First-principles data

According to r²SCAN+rVV10, HI<sub>3</sub>O<sub>8</sub> in P2<sub>1</sub>/c has an energy separation ΔE to the next valence band of 0.00 eV.

According to r²SCAN+rVV10 shifted to the HSE06 gap, MgSO4·5H2O in P-1 has a direct absorption onset at α = 1 μm⁻¹ of 8.20 eV, a calculated blueshift of the absorption onset from the bandgap of 1.10 eV, a direct absorption onset at α = 10 μm⁻¹ of 9.12 eV, a direct contribution to the absorption coefficient at 589 nm of 0.00 per μm and an ideal PCE at 0.5 μm absorber thickness (direct transitions only) of 0.0 %.

At the DFT (r2SCAN) level, LaY<sub>3</sub>Ni<sub>2</sub> in C2/m shows a shortest Ni–Ni distance of 2.43 Å, a La–Ni nearest-neighbor distance of 2.74 Å and an Y–Ni nearest-neighbor distance of 2.78 Å.

At the DFT (r2SCAN) level, NaAcTe<sub>2</sub> in P6<sub>3</sub>/mmc shows a one-third of the trace of the high-frequency dielectric tensor of 5.697, a long-wavelength index of refraction (isotropic average) of 2.387 and a refractive index difference n<sub>e</sub> − n<sub>o</sub> of -0.153.

According to r²SCAN+rVV10, RbCdSnBr<sub>6</sub> in P-31c has a magnitude of the Sn spin magnetic moment with spin-orbit coupling of 0.24 Bohr magnetons.

At the r²SCAN+rVV10 level, GeSiC<sub>2</sub> in P-6m2 (-0.5% uniaxial strain along [11-20]) shows a calculated electronic band gap of 1.73 eV.

According to r²SCAN+U, Y<sub>2</sub>CoTiO<sub>6</sub> in P2<sub>1</sub>/c (at 600 K) has a lattice thermal conductivity along the a axis of 2.7 W/(m K), a LTC along the b-axis of 2.7 W/(m K) and a c-axis lattice thermal conductivity of 2.5 W/(m K).

According to r²SCAN+rVV10, amorphous Si<sub>46</sub>N<sub>28</sub>H<sub>14</sub>B<sub>12</sub> (mass density 2.479 g cm⁻³) (remark: a learned potential made the glass) has an elastic modulus (E) of 144.790 GPa, a mean bond length ⟨d⟩ of 1.928 Å, an E<sub>form</sub> of -0.384 eV per atom and a pressure P of 3.232 GPa.

At the DFT (PBEsol) level, a neutral N vacancy in Hf3N4 in Imma shows a change in net magnetic moment per vacancy of 0.00 Bohr magnetons.

At the hybrid DFT (HSE06) level, CsAlMo<sub>2</sub>O<sub>8</sub> in P-3m1 shows a calculated minimum direct energy gap of 5.587 eV.

According to DFT (r2SCAN), Hf<sub>2</sub>Ta<sub>3</sub>Ir in P6<sub>3</sub>/mmc has a color coordinate L* of 82, an a* coordinate in CIELAB color space of -1, a color parameter b* of 7 and a C*<sub>ab</sub> of 7.

According to DFT (r2SCAN), Ca2LaZn2In2 in R-3m has an unscreened plasma energy of the conduction electrons of 2.69 eV, a smallest principal Drude plasma energy ħω_p of 2.35 eV, a lowest plasmon energy ħω_pl of 11.18 eV, a plasmonic figure of merit −ε′/ε″ at 633 nm of 0.30, a solar absorptivity of the opaque material of 46 % and a visible light transmittance of a 10 nm film of 31 %.

At the r²SCAN+rVV10 level, KAgTiSe<sub>3</sub> in P2<sub>1</sub>/m shows an energy above the convex hull of 28 meV atom⁻¹, an atomisation energy per atom of 3.93 eV per atom and a mass per unit volume of 5.02 g cm⁻³.

According to hybrid DFT (HSE06), MgAl<sub>2</sub>Te<sub>4</sub> in R-3m has a calculated electronic band gap of 1.43 eV.

According to r²SCAN+rVV10, BeCdSn<sub>2</sub>As<sub>4</sub> in I-42m (remark: without LO-TO splitting) has a highest-frequency Γ mode without LO–TO splitting of 494 cm-1.

At the DD-RSH-CAM level, La on Si's site in Si2ON2 in Cmc21 shows a (0/-) level relative to the valence band maximum of 3.17 eV and a (0/-) level's depth below the conduction band minimum of 4.96 eV.

At the DFT (r2SCAN) level, FeNiRhGa in F-43m shows a Fe–Ni nearest-neighbor distance of 2.54 Å, a Ni–Ga nearest-neighbor distance of 2.54 Å and a Rh–Ga nearest-neighbor distance of 2.54 Å.

At the DFT (r2SCAN) level, Sc<sub>3</sub>HfGa<sub>4</sub> in Pmma shows a Ga 4p orbital occupancy per atom of 2.3 and a barycentre of the filled part of the Ga 4p band referenced to the Fermi energy of -2.94 eV.

According to DFT (r2SCAN), BaRh3Si2 in Imma has a color coordinate L* of 76, an a* coordinate in CIELAB color space of -1, a color parameter b* of 3 and a C*<sub>ab</sub> of 3.

At the DFT (r2SCAN) level, BaAg2CuF8 in I-4 shows a Cu magnetic moment of 0.73 Bohr magnetons.

At the the study of a defect in DD-RSH-CAM (with r²SCAN+rVV10's lattice and size correction) level, N vacancy in InAlN2 in I-42d shows a depth of the deepest anion vacancy level from the nearest band edge (DD-RSH-CAM) of 0.84 eV.

At the DFT (r2SCAN) level, Hf<sub>4</sub>C<sub>2</sub>PS in P-6m2 shows an enthalpy of formation of -1.36 eV per atom.

At the r²SCAN+rVV10 level, a (100)-oriented surface of CaGeI<sub>4</sub> in C2/m shows a surface EA (semi-local DFT) of 3.59 eV and a surface ionisation energy I at the semilocal level of 6.12 eV.

At the r²SCAN-L level, Ca<sub>2</sub>ScPd<sub>4</sub>Ge<sub>3</sub> in P-4m2 (remark: doubtful: it includes the strain energy of another functional's geometry) shows an enthalpy of formation of -0.73 eV per atom.

At the DFT (r2SCAN) level, Ba<sub>2</sub>Pd<sub>4</sub>CuSb<sub>3</sub> in P-4m2 shows a ρλ along the worst axis of 33.3 ×10⁻¹⁶ Ω m².

At the r²SCAN+rVV10 level, C<sub>18</sub>H<sub>14</sub>FNO<sub>2</sub> in P-1 shows a m<sub>e</sub>* of 8.70 m0.

According to DFT (r2SCAN), Ti8AlBi2 in C2/m has a principal component of the electric field gradient at the aluminum site of -0.44 ×10²¹ V/m², an asymmetry parameter η of the Al EFG tensor of 0.48, a magnitude of e²qQ/h at the Al site of 1.57 MHz, a highest NQR transition frequency for Al of 0.451 MHz, a principal component of the electric field gradient at the bismuth site of 16.5 ×10²¹ V/m² and an asymmetry parameter η of the Bi EFG tensor of 0.04.

According to r²SCAN+rVV10, TaPtTe5 in Cmcm has a plasma frequency of 3.07 eV, a root-mean-square Fermi velocity of 7.28 ×10⁵ m/s, an interconnect figure of merit ρλ of 39.8 ×10⁻¹⁶ Ω m², a plasma frequency along the direction where it is lowest of 0.92 eV, an ω<sub>p</sub>,max of 4.19 eV and a ρλ product along the best axis of 23.1 ×10⁻¹⁶ Ω m².

In the lab, CuAlS2 (I-42d) at ambient pressure shows a volume of 18.57 Å³/atom (diffraction). At the PET-MAD-S 1.6 (machine-learned potential) level, chalcopyrite CuAlS2 in I-42d (at 4 GPa) shows an atomic volume of 17.6 A^3/atom.

At the r²SCAN+rVV10 with HSE06 band edges level, a S<sub>Te</sub> center in Mg<sub>2</sub>Cd<sub>3</sub>TeS<sub>4</sub> in I-4m2 (in the growth that favours it most) (remark: Its formation energy is below zero at every Fermi level, so either the crystal takes up this defect in bulk, or a competing phase that would limit it isn't listed) shows a formation energy at the VBM for charge state 0 of -0.20 eV.

At the HSE06 with spin-orbit coupling level, Cu2CdGeTe2S2 in Pmn21 shows a calculated electronic band gap of 1.45 eV.

According to DFT (r2SCAN), Ce<sub>2</sub>UOs<sub>3</sub> in R-3m has a U–Os nearest-neighbor distance of 2.64 Å and a shortest Ce–Ce distance of 2.96 Å.